SevenNet-l3i5 (machine-learned potential) predicts that Rb3ClBr2 (space group P-3m1) has a volume of 41.3 Å³/atom.
Hartree-Fock+SOC predicts that ordered HgSn0.5Si0.5As2 (space group I-4) (biaxial ε∥ = +2%, (001) plane) has a volume of 27.5 Å³/atom.
r2SCAN+D3(BJ) predicts that HfOBr2 (space group R3m) (at 0.5 GPa) has a volume of 20.1 Å³/atom.
PBEsol predicts that CaPtH4 (space group Immm) has a volume of 10.4 Å³/atom.
r2SCAN+rVV10 predicts that RbBePuSe3 (space group P21/m) has a volume of 29.1 Å³/atom.
PET-OMat-S (machine-learned potential) predicts that RhPt2Al2 (space group Cmmm) has a volume of 14.8 Å³/atom.
PBEsol gives La4AgS7 (space group C2/m) (biaxial ε∥ = -1.2%, (010) plane) a volume of 23.8 Å³/atom.
HSE06 gives ordered BeS0.5Se0.5 (space group P-4m2) a volume of 15.6 Å³/atom.
r2SCAN+rVV10 gives Ta2W2Co (space group I4/mmm) (remark: not the ground state) a volume of 15.7 Å³/atom.
SevenNet-0 (machine-learned potential) predicts that CdPbF6 (space group R-3) (remark: doubtful: it relaxed to a cell whose proportions differ from the given one's by over 8%) has a volume of 17.7 Å³/atom.
PBEsol predicts that TaVMoP3 (space group Cm) has a volume of 14.2 Å³/atom.
rVV10 gives C9H5N (space group P-1) (at 2 GPa) a volume of 9.6 Å³/atom. In experiments on C9H5N (P-1) at ambient pressure, the volume is 11.28 Å³/atom (120 K, diffraction).
PET-OMAD-S (machine-learned potential) gives ZnSnAsSb (space group Cc) a volume of 27.8 Å³/atom.
r2SCAN predicts that ordered In0.5Ga0.5AlO3 (space group C2/c) has a volume of 11.6 Å³/atom.
r2SCAN+U gives BeMnO2 (space group I-42d) a volume of 9.5 Å³/atom.
r2SCAN+rVV10 gives Cs5Tc2N6 (space group C2/c) a volume of 25.4 Å³/atom.